{"formula": "CrB-type NbB", "case": "+3% [001]/[010] shear strain", "xc": "PBEsol", "remark": "without LO-TO splitting", "ω_max(Γ) [cm-1]": 636}
{"formula": "NaCl-type InSe", "xc": "PET-OMAD-S (machine-learned potential)", "remark": "without LO-TO splitting", "ω_max(Γ) [cm-1]": 100, "measured": "InSe (γ (3R), R3m): highest zone-centre phonon = 225 cm⁻¹ (single crystal, A1 nonpolar mode, Raman scattering)"}
{"formula": "Sr3Ga3Ge2NbO14", "sg": "P321", "xc": "MACE-MPA-0 (machine-learned potential)", "remark": "without LO-TO splitting", "ω_max(Γ) [cm-1]": 757}
{"formula": "FeRhPd", "sg": "P4/nmm", "xc": "MACE-MPA-0 (machine-learned potential)", "remark": "without LO-TO splitting", "ω_max(Γ) [cm-1]": 233}
{"formula": "CaMgZnF6", "sg": "P-31c", "xc": "r2SCAN", "remark": "without LO-TO splitting", "ω_max(Γ) [cm-1]": 527}
{"formula": "Na2WTe4O12", "sg": "C2/c", "xc": "r2SCAN", "remark": "without LO-TO splitting", "ω_max(Γ) [cm-1]": 919}
{"formula": "La4Zn3", "sg": "R-3", "xc": "PET-MAD-S 1.6 (machine-learned potential)", "remark": "without LO-TO splitting", "ω_max(Γ) [cm-1]": 128}
{"formula": "In2AlCrO6", "sg": "R3", "xc": "r2SCAN+U", "remark": "without LO-TO splitting", "ω_max(Γ) [cm-1]": 682}
{"formula": "Ta2RuCN2", "sg": "Pm", "xc": "PBEsol", "remark": "without LO-TO splitting", "ω_max(Γ) [cm-1]": 716}
{"formula": "MnAlTe", "sg": "F-43m", "xc": "MACE-MPA-0 (machine-learned potential)", "remark": "not the ground state; without LO-TO splitting", "ω_max(Γ) [cm-1]": 99}
{"formula": "KCuZnF6", "sg": "Imma", "xc": "r2SCAN", "remark": "has imaginary modes; without LO-TO splitting", "ω_max(Γ) [cm-1]": 559}
{"formula": "B1 RbCl", "xc": "r2SCAN+D4", "remark": "without LO-TO splitting", "ω_max(Γ) [cm-1]": 121, "measured": "RbCl (Fm-3m): highest zone-centre phonon = 118 cm⁻¹ (film, far-infrared transmission)"}
{"formula": "YZrHCl", "sg": "R3m", "xc": "PET-MAD-S 1.6 (machine-learned potential)", "remark": "without LO-TO splitting", "ω_max(Γ) [cm-1]": 1096}
{"formula": "NiSbAsO6", "sg": "P-31c", "xc": "r2SCAN+U", "remark": "without LO-TO splitting", "ω_max(Γ) [cm-1]": 733}
{"formula": "CdO", "sg": "P6_3/mmc", "xc": "r2SCAN", "remark": "without LO-TO splitting", "ω_max(Γ) [cm-1]": 383, "measured": "CdO (rocksalt, Fm-3m): highest zone-centre phonon = 262 cm⁻¹ (infrared measurements)"}
{"formula": "Sn2F3Br", "sg": "Cmcm", "case": "on the lattice of Sn2F3I", "xc": "PBEsol", "remark": "without LO-TO splitting", "ω_max(Γ) [cm-1]": 403}